First-principles data

Ti<sub>2</sub>NbTe<sub>6</sub> (C2/m) by r²SCAN+rVV10 → sizes of spin moments (with spin-orbit coupling, Nb) 0.29 μB
CdAs<sub>2</sub> (cadmium diarsenide) (I4<sub>1</sub>22) by M06-HF → calculated band gap 5.4 eV; vs experimental value: band gap = 0.99 eV (300 K, optical absorption)
SrMgF<sub>4</sub> (strontium magnesium fluoride) (Cmc2<sub>1</sub>) by HSE → calculated band gap 9.1 eV
CO<sub>2</sub> (carbon dioxide) (Pnma) by HSE06+D3 (remark: doubtful: two programs disagree under rVV10) → volume 15 Å³ per atom; vs experimental value: CO2 (Pa-3): volume = 14.82 Å³/atom (150 K, diffraction)
MnVF<sub>5</sub> (Immm) by r²SCAN+U → largest spin moment within a sphere 4.14 μB
AlGa<sub>3</sub>P<sub>4</sub> (P3m1), +3.6% [0001]/[1-100] shear strain by r²SCAN → energy relative to the unstrained cell 3.682 meV/atom, shear stress 1.608 GPa
SrBO2(OH) (P21/c) by r²SCAN → electron mass (at 3° from [10−1]) 0.45 m_e, electron mass (at 24° from the normal to the bc plane) 0.55 m_e, electron mass (along b) 0.56 m_e
melt-quenched amorphous Ge<sub>28</sub>Sb<sub>19</sub>Se<sub>25</sub>Te<sub>28</sub> by r²SCAN+rVV10 (remark: a learned potential made the glass; this method failed its lab check; its conductivities tend to be low) → Allen-Feldman thermal conductivity (100 K) 0.150 W/(m K), Allen-Feldman thermal conductivity (150 K) 0.157 W/(m K), Allen-Feldman thermal conductivity (200 K) 0.160 W/(m K), Allen-Feldman thermal conductivity (250 K) 0.162 W/(m K), Allen-Feldman thermal conductivity (400 K) 0.163 W/(m K), Allen-Feldman thermal conductivity (500 K) 0.163 W/(m K)
UTe4Br5 (P-1, triclinic) by r²SCAN+rVV10 shifted to the HSE06 gap → calculated onset above band gap 0.12 eV, onset of direct absorption at 10 per μm 2.76 eV, direct absorption at 589 nm 1.8 per μm, efficiency of an ideal solar cell 0.5 μm thick by direct absorption 20.2 %
L10 PdAg (110) (P4/mmm) by r²SCAN → surface energy 1.4 J/m²
FrOCN (Ima2) by r²SCAN shifted to the HSE06 gap → refractive index at 589 nm (along a) 1.55, refractive index at 589 nm (along b) 1.69, refractive index at 589 nm (along c) 1.70
Y<sub>2</sub>AgTe (Cmcm) by Boltzmann equation in r²SCAN (remark: without scattering by electrons; metallic, and in good metals electrons carry most of the heat; the lattice part leaves out scattering by electrons, so may be too high) → ratio of the best direction's lattice thermal conductivity to the worst's at 300 K by the Boltzmann equation in r2SCAN 3.06, lattice thermal conductivity in its worst direction at 300 K by the Boltzmann equation in r2SCAN 1.67 W/(m K), mean lattice thermal conductivity in r2SCAN at 300 K 3.7 W/(m K)
cubic Rb<sub>2</sub>Se(111)/PbFCl-type LaSF(001) by r²SCAN+rVV10 with HSE06 band edges → valence offset (film less substrate) 2.22 eV, conduction offset (film less substrate) 2.50 eV
Si(SeO<sub>3</sub>)<sub>2</sub> (P2<sub>1</sub>/c), at T = 600 K by r²SCAN → lattice thermal conductivity 6.0 W/(m K), isotopically pure lattice thermal conductivity 6.0 W/(m K), lattice thermal conductivity in 100 nm grains 4.5 W/(m K), lattice thermal diffusivity 2.1 mm²/s, isochoric heat capacity 2.81 MJ/(m³ K), heat capacity weighted anharmonic linewidth percent of frequency 2.7
BaTeO<sub>4</sub> (barium tellurate) (Pbcn) by r²SCAN → field gradient Vzz (Ba) -10.8 ×10²¹ V/m², field gradient's asymmetry (Ba) 0.89, quadrupole coupling size (Ba) 61.7 MHz, highest NQR line (Ba) 34.7 MHz, field gradient Vzz (Te) 11.4 ×10²¹ V/m², field gradient's asymmetry (Te) 0.49
Hf4Ir7Si6 (Im-3m) by r²SCAN → volume 15 Å³ per atom
melt-quenched amorphous Ge<sub>47</sub>Se<sub>53</sub> by r²SCAN+rVV10 (remark: a learned potential made the glass; its conductivities tend to be high) → Cahill-Pohl minimum thermal conductivity at 300 K 0.35 W/(m K), Cahill-Pohl minimum thermal conductivity at high temperature 0.36 W/(m K), longitudinal speed of sound 2.74 km/s, transverse speed of sound 1.51 km/s
RuCoIr<sub>6</sub> (P4/mmm), at a pressure of 10 GPa by GGA-PBEsol → volume 13 Å³ per atom
TlAgPuS<sub>3</sub> (Cmcm) by r²SCAN → magnetic moment 0.7 μB per atom
IrPdNi4Ge4Si2 (I4mm, tetragonal) by r²SCAN → formation energy -0.2 eV per atom
Au<sub>2</sub>Sn (I4/mmm) by r²SCAN → bulk modulus 96 GPa
YCoGe<sub>2</sub> (001) (Cmcm), 8.2-Å-thick slab by HSE → work function 4.4 eV
Pt<sub>3</sub>Sn(111) contact to monolayer ZrS<sub>2</sub> by r²SCAN+rVV10 → unrelaxed work of separation 1.046 J/m², spacing 2.416 Å, work function of the contact 5.214 eV, change of vacuum level on adding the sheet 0.068 eV
CsZn2HP2O8 (Cmce) by r²SCAN → hole mass (along a) 4.3 m_e, hole mass (along c) 8.5 m_e, hole mass (along b) 14 m_e